Compound, Space group, Case, Functional, Remark, Result, measured
Bi3FeO7, P21, -, r2SCAN+U, -, nearest neighbours (Fe–O) 1.91 Å; nearest neighbours (Bi–O) 2.08 Å, -
BaCuScSe₃, "Cmcm, no. 63", "bands: hse06, direction: fastest, kelvin: 300, field: 100, length: 50, mass: 0.4", "ensemble Monte Carlo (on r2SCAN's valleys corrected by HSE06, with an input set by hand)", with an input chosen by hand, mean velocity of electrons over their first 50 nm at 100 kV/cm 0.54 10⁷ cm/s; electron mobility along the field by Monte Carlo 62 cm²/(V s), -
gadolinium fluorosulfide, "P4/nmm, no. 129", -, B3LYP, -, calculated band gap 2.36 eV, band gap 2.53 eV (optical absorption edge)
Cs₂N₂F, "C2/m, no. 12", -, r2SCAN+rVV10, -, density of states within about 0.2 eV of the Fermi level 0.467 states/eV per atom, -
"a-Ta–Ge–Ti–O (22 at.% Ta, 5 at.% Ge, 2.7 at.% Ti and 70.3 at.% O)", -, -, r2SCAN+rVV10, a learned potential made the glass; this method failed its lab check; its conductivities tend to be low, Allen-Feldman thermal conductivity (100 K) 0.356 W/(m K); Allen-Feldman thermal conductivity (150 K) 0.473 W/(m K); Allen-Feldman thermal conductivity (200 K) 0.555 W/(m K); Allen-Feldman thermal conductivity (250 K) 0.614 W/(m K); Allen-Feldman thermal conductivity (400 K) 0.719 W/(m K); Allen-Feldman thermal conductivity (500 K) 0.754 W/(m K), -
barium metaniobate, "Pbam, no. 55", "chlorine at the oxygen position, site 4h at 0.2 0.54 0.5", r2SCAN with HSE06 band edges, further charges may be stable, zero phonon line (hole capture at charge 0) 3.59 eV; relaxation energy (hole capture at charge 0) 0.73 eV; mean phonon energy (hole capture at charge 0) 89 meV; lower bound on the Huang Rhys factor (hole capture at charge 0) 8.2; classical barrier to nonradiative capture (hole capture at charge 0) 2.82 eV; emission peak if radiative (hole capture at charge 0) 2.86 eV, -
Rb3PdH5, P4/mbm, -, r²SCAN, -, bulk over shear modulus 1.98; longitudinal sound speed 2.82 km/s; transverse sound speed 1.55 km/s; mean sound speed 1.73 km/s; Debye temperature 190 K; minimum lattice thermal conductivity 0.45 W/(m K), -
strontium stannate, "Imma, no. 74", -, SevenNet-l3i5 (machine-learned potential), -, energy of formation -2.21 eV/atom, -
amorphous Al59Sr31Si10 oxide, -, -, r2SCAN+rVV10, a learned potential made the glass; this method failed its lab check; its conductivities tend to be low, Allen-Feldman thermal conductivity at 300 K 0.824 W/(m K); thermal diffusivity at 300 K 0.401 mm²/s, -
Cs₃KIn₂Cl₆, "C2/m, no. 12", -, HSE06, -, calculated band gap 3.85 eV, -
PbSc₃(BO₃)₄, "R32, no. 155", -, HSE06, -, calculated least direct gap 0.96 eV, -
LaRhIn₄Si₂, "P4/mmm, no. 123", -, PET-MAD-S 1.6 (machine-learned potential), without LO-TO splitting, top optical phonon 473 cm-1, -
V4MoCr3, Pmmm, -, r²SCAN, -, site moments (Mo) 0.22 μB, -
CuHgCr₄S₈, "F4̄3m, no. 216", -, r²SCAN, -, magnetisation 0.50 T; spin polarisation at Fermi level 92 %, -
Cs₃SrGe₂Cl₉, "P3̄m1, no. 164", -, HSE06, -, calculated band gap 3.28 eV, -
SrLaNiO₄ (100) surface, "I4mm, no. 107", 3.8 Å film, MACE-MPA-0 (machine-learned potential), -, surface energy 0.90 J/m2, -
Sr₃P₆O₆N₈, "P3̄, no. 147", n-type carriers, r2SCAN + SOC, -, Seebeck coefficient at 900 K (doping 1e+18 per cm³) -647 μV/K; Seebeck coefficient at 900 K (doping 1e+19 per cm³) -450 μV/K; Seebeck coefficient at 900 K (doping 1e+20 per cm³) -262 μV/K; Seebeck coefficient at 900 K (doping 1e+21 per cm³) -114 μV/K, -
lanthanum diarsenide, "Cc, no. 9", "vacant arsenic site, site 4a at 0.2 0.38 0.1", r2SCAN with HSE06 band edges, further charges may be stable, transition level above valence band (+3/+1) 0.04 eV; transition level below conduction band (+3/+1) 1.02 eV, -
MgAg₆Sn, "P4/mmm, no. 123", -, PBEsol, -, energy of formation -0.10 eV/atom, -
Bi₄GeTe₆S, "P3̄m1, no. 164", -, r2SCAN+rVV10, -, electron mass (in the ab plane) 0.31 m_e; electron mass (along c) 4.3 m_e, -
NbSbO4, Pna21, -, HSE06, -, electronic permittivity 5.24; refractive index 2.29; birefringence 0.032; reflectance below the gap 0.154; electronic polarisability 11.4 Å³ per formula unit, "refractive index 2.3977 (stibiocolumbite, single crystal, at 589 nm, least principal value)"
LiVO₂(TeO₃), "P2₁2₁2₁, no. 19", "antimony at the tellurium position, in the growth that favours it most", r2SCAN with HSE06 band edges, -, formation energy with Fermi level at valence band top (charge +1) -0.32 eV; formation energy with Fermi level at valence band top (charge -1) 3.14 eV, -
Tl₂DyBiSe₄, "P2/m, no. 10", -, r2SCAN+rVV10 shifted to the HSE06 gap, -, refractive index at 589 nm (at 7° from a) 3.95; refractive index at 589 nm (along b) 4.17; refractive index at 589 nm (nearly perpendicular to the ab plane) 4.19, -
LaZnSbO, "P4/nmm, no. 129", -, r²SCAN, without LO-TO splitting, top optical phonon 390 cm-1, -